First-principles data

| Formula | Symmetry | System | Method | Remark | Result | experiment |
|---|---|---|---|---|---|---|
| Cr2Se3 | P-1 | - | r2SCAN | - | mean Cr Bader volume 10.7 Å3; mean Se Bader volume 26.8 Å3 | - |
| monoclinic Bi3NbO5Cl4 | P21/m | - | r2SCAN+rVV10 | - | ΔE_f -1.8 eV per atom | - |
| Hf3Te2 | I4/mmm | at 600 K | r2SCAN+rVV10 | - | phonon frequency below which 50% of the heat is carried 46 1/cm; phonon frequency below which 90% of the heat is carried 116 1/cm | - |
| monoclinic NaAcN2H2 | Cm | - | PBEsol, at the ground state's structure | - | predicted Ce³⁺ 5d level position below the host CBM -0.43 eV | - |
| Au2(SeO3)2(SeO4) | Cmc21 | Au vacancy, in equilibrium with the phases into which the crystal would decompose | r2SCAN+rVV10 with HSE06 band edges | - | defect formation enthalpy with the Fermi energy at midgap 3.17 eV | - |
| Ba4Se3S | Pmmm | - | HSE06 | - | calculated band gap 2.9 eV | - |
| LaHg2 | P6/mmm | - | r2SCAN | - | mean La Bader volume 23.7 Å3; mean Hg Bader volume 27.9 Å3 | - |
| monoclinic Cs2LaBiS4 | P2/m | - | r2SCAN+rVV10 | - | principal EFG component V_zz at the La site 6.79 ×10²¹ V/m²; EFG asymmetry parameter η at the La site 0.12; absolute value of the nuclear quadrupole coupling constant of lanthanum 33.8 MHz; highest La NQR frequency 7.23 MHz; principal EFG component V_zz at the Bi site 3.51 ×10²¹ V/m²; EFG asymmetry parameter η at the Bi site 0.59 | - |
| BaYAlO4 | I4mm | - | SevenNet-l3i5 (machine-learned potential) | - | average volume per atom 14 Å³/atom | - |
| monoclinic Sc6PN2S3 | C2/m | - | r2SCAN | - | K_0 123 GPa | - |
| monoclinic Ca3Zn2Al4 | C2/m | - | r2SCAN | - | reflectance at a wavelength of 450 nm 53 %; reflectance at a wavelength of 550 nm 61 %; reflectance at a wavelength of 633 nm 65 %; reflectance at a wavelength of 650 nm 65 % | - |
| Na2Pb2(CO3)3 | Amm2 | - | r2SCAN | - | r2SCAN band gap without spin-orbit coupling 4.11 eV | - |
| monoclinic Y3Ag4AlS8 | C2/m | - | r2SCAN+rVV10 | - | stiffness coefficient c46 -0.3 GPa | - |
| Ti3V2O9 | C2/c | - | Boltzmann equation in r2SCAN+U | without scattering by spins | lattice thermal conductivity anisotropy κ_max/κ_min at 300 K (r2SCAN+U, BTE) 1.08; lowest directional κ_L at 300 K (r2SCAN+U, phonon BTE) 6.43 W/(m K); average lattice thermal conductivity at 300 K from the Boltzmann transport equation with r2SCAN+U 6.65 W/(m K); average κ_lat (r2SCAN+U, 300 K, grain size 50 nm) 4.0 W/(m K) | - |
| BaIr2Cd | R-3m | - | LDA | doubtful | avg. Fermi velocity v_F 2.967 10⁵ m/s | - |
| PrBS3 | Pna21 | - | r2SCAN | - | wavenumber of the most intense infrared band 813 1/cm; highest infrared intensity among the vibrational modes 550 km/mol; total integrated IR intensity 2659 km/mol; highest polar LO phonon frequency 891 1/cm | - |
| orthorhombic PdRhO3 | Cmmm | - | r2SCAN | - | AFM ordering temperature (T_N) 144 K; mean-field critical temperature 198 K | - |
| tetragonal Fe4Pt | I4/m | uud state | MGGAC | - | total magnetic moment per atom 0.7 μ_B/atom | - |
| monoclinic ZnAs2O4 | P21/c | point defect As_i | r2SCAN+rVV10 with HSE06 band edges | - | trap level E_t − E_v (+1/+3) 1.44 eV; trap depth E_c − E_t (+1/+3) 3.41 eV; trap level E_t − E_v (0/+1) 2.51 eV; trap depth E_c − E_t (0/+1) 2.33 eV; trap level E_t − E_v (−1/0) 2.76 eV; trap depth E_c − E_t (−1/0) 2.08 eV | - |
| Gd2MoTiO7 | I41/a | configurationally random alloy | r2SCAN+U | - | average magnitude of the local Gd spin moment (atomic spheres) 6.83 μ_B; average magnitude of the local Mo spin moment (atomic spheres) 1.12 μ_B | - |
| orthorhombic Ag2ZnSiS4 | Pmn21 | mobile holes (h⁺) | r2SCAN + spin-orbit coupling | - | max. power factor/τ (T = 300 K) 9.1 ×10¹⁰ W/(m K² s); max. power factor/τ (T = 600 K) 22 ×10¹⁰ W/(m K² s); max. power factor/τ (T = 900 K) 30 ×10¹⁰ W/(m K² s) | - |
| enargite-type Cu3PS4 | - | - | r2SCAN | - | K_0 88 GPa | - |
| Ti8Al2C3N3 | P-3m1 | - | r2SCAN | - | optical dielectric constant (real part, 633 nm) -2.7; imaginary part of the dielectric constant at a wavelength of 633 nm 27 | - |
| CdBeS2 | I-42d | Li on Be's site, in the growth that favours it most | r2SCAN with HSE06 band edges | - | formation energy at the VBM for charge state +1 1.12 eV; formation energy at the VBM for charge state 0 1.28 eV; formation energy at the VBM for charge state -1 1.87 eV | - |
| tetragonal SrCu2O2 | I41/amd | ε_biax = -1% in the (100) plane | rSCAN | - | calculated band gap 2.1 eV | unstrained SrCu2O2 (I41/amd): band gap 3.3 eV |
| Ca2Fe2Ge2C | C2/m | (100) surface, ending in half a plane of Ca over C | r2SCAN | - | work function φ 2.6 eV | - |
| monoclinic Y3Rh7Ge4 | C2/m | - | r2SCAN | - | number of electrons in occupied 4p states per Ge atom 2.8; germanium 4p band centre (filled states only, Fermi level at zero) -3.74 eV | - |
| monoclinic double perovskite Sr2NiTeO6 | - | - | r2SCAN+U | - | Pugh's ratio B/G 3.00; compressional wave velocity 5.81 km/s; S-wave velocity V_S 2.79 km/s; average sound velocity 3.14 km/s; θ_D 404 K; minimum lattice thermal conductivity 1.2 W/(m K) | - |
| Co2C | Pnnm | -1.2% uniaxial strain along [100] | MACE-MPA-0 (machine-learned potential) | - | average volume per atom 9 Å³/atom | unstrained Co2C (Pnnm): volume 9.38 Å³/atom (diffraction) |
| monoclinic C10H10N8 | P21/c | - | r2SCAN+rVV10 | - | E_above_hull 222 meV/atom; cohesion energy 4.93 eV per atom; density 1.57 g/cm^3 | - |
| tetragonal Na4PuO5 | I4/m | - | r2SCAN+U | - | principal EFG component V_zz at the Na site 1.39 ×10²¹ V/m²; EFG asymmetry parameter η at the Na site 0.38; absolute value of the nuclear quadrupole coupling constant of sodium 3.50 MHz; highest Na NQR frequency 1.79 MHz | - |
| L10-ordered MnGa | - | - | r2SCAN | - | average volume per atom 14 Å³/atom | - |